With r²SCAN, we obtain for BFe₆P₂ [P6̄2m] a J_s of 1.53 T and a spin polarization at E_F of -58 %.
Calculations on LaSiSr₂ [Pnma] with r²SCAN yield an atomic volume of 37.9 Å³/atom.
With r2SCAN shifted to the HSE06 gap+SOC, we obtain for BrGaPo [Pnnm] a RI at 589 nm (along a) of 3.41, a refractive index n along [010] at λ = 589 nm of 2.83 and a refractive index n in the crystallographic c direction at λ = 589 nm of 3.86.
Calculations on a Ta interstitial defect (Taᵢ) in bixbyite O₃Sc₂ with r2SCAN with HSE06 band edges yield a zero-phonon line (ZPL) for electron capture at q = +5 of 3.16 eV, a Franck–Condon shift for electron capture at charge +5 of 0.96 eV, a mean energy of the phonons coupled to electron capture by a center of charge +5 of 62 meV, a lower bound on the Huang–Rhys factor S for electron capture in charge state +5 of 15.5, a classical barrier height E_b for radiationless electron capture at defect charge +5 of 1.25 eV and a photoluminescence peak energy for radiative recombination of a conduction-band electron with the defect in charge state +5 of 2.19 eV.
With PBEsol+D3(BJ), we obtain for Hg₂MgS₄Zn [R3m] a heat of formation of -0.74 eV per atom.
Calculations on CuRh₄ [R3̄m] with PBEsol+DMFT at 600 K with a fixed double counting yield a minimum of the magnetic-ion character at the VBM and at the CBM (DMFT, 0 if gapless or if the gap is set by a wide band) of 0.00 %.
Calculations on V4MnRu3 [P4/mmm] with r²SCAN yield a bulk modulus B of 185 GPa.
With r2SCAN+SOC, we obtain for Co₂IrNiSc₄ [R3̄m] a spin contribution to the magnetization of 0.12 T.
Calculations on Nb on Hf's site in Ruddlesden-Popper Sr2HfO4 [I4/mmm] with DD-RSH-CAM (remark: The perfect crystal gains by a distortion that a defect or a carrier set off in another calculation, so it is probably unstable at 0 K, and these numbers are for the undistorted form) yield a (+1/0) defect level above the top of the valence band of 4.57 eV, a (+1/0) defect level below the bottom of the conduction band of 2.14 eV, a (0/-1) defect level above the top of the valence band of 5.48 eV, a (0/-1) defect level below the bottom of the conduction band of 1.23 eV, a (-1/-2) defect level above the top of the valence band of 6.09 eV and a (-1/-2) defect level below the bottom of the conduction band of 0.62 eV.
With r2SCAN+rVV10, we obtain for CaCl₅RbSn [C2/c] a Bader partial charge averaged over Rb sites of 0.88 e, a Bader partial charge averaged over Ca sites of 1.61 e, a Bader partial charge averaged over Sn sites of 1.32 e and a Bader partial charge averaged over Cl sites of -0.76 e.
With r2SCAN shifted to the HSE06 gap, we obtain for AgAlF₆Li₂ [R3] a refractive index in the long-wavelength limit of 1.46, an ε_∞ of 2.12, a n(589 nm) of 1.46, a zero-frequency electronic birefringence Δn(0) of 0.001, a birefringence at 589 nm of 0.001 and a constringence of 91.
Calculations on a-Se₉₃Ge₇ with r2SCAN+rVV10 (remark: a learned potential made the glass) yield a mean Z*_Ge of 2.34 e and a mean Z*_Se of -0.18 e.
With r2SCAN+U and HSE06, we obtain for AgFeO₇P₂ [P2₁/c] an ε_∞ of 3.30, an ionic dielectric constant ε_ion of 6.62, an optical index n of 1.82, an optical birefringence of 0.024, a reflectivity below the band gap of 0.084 and an electronic dipole polarizability of 13.6 Å³ per formula unit.
Calculations on FO₃SeTm [P2₁/c] with r²SCAN yield a specific heat at constant volume at 298 K of 0.372 J/(g K).
In experiments on TmPO4 (I41/amd), the C44 is 67 GPa (zircon, earlier measurement) and the C66 is 16 GPa (zircon, earlier measurement). With HSE06, we obtain for TmPO4 [I41/amd] an elastic tensor component C33 of 399 GPa, an elastic tensor component C44 of 84.4 GPa and an elastic tensor component C66 of 23.3 GPa.
With HSE06, we obtain for Ba2PbO3 [P-1] a calculated band-gap energy of 3.64 eV.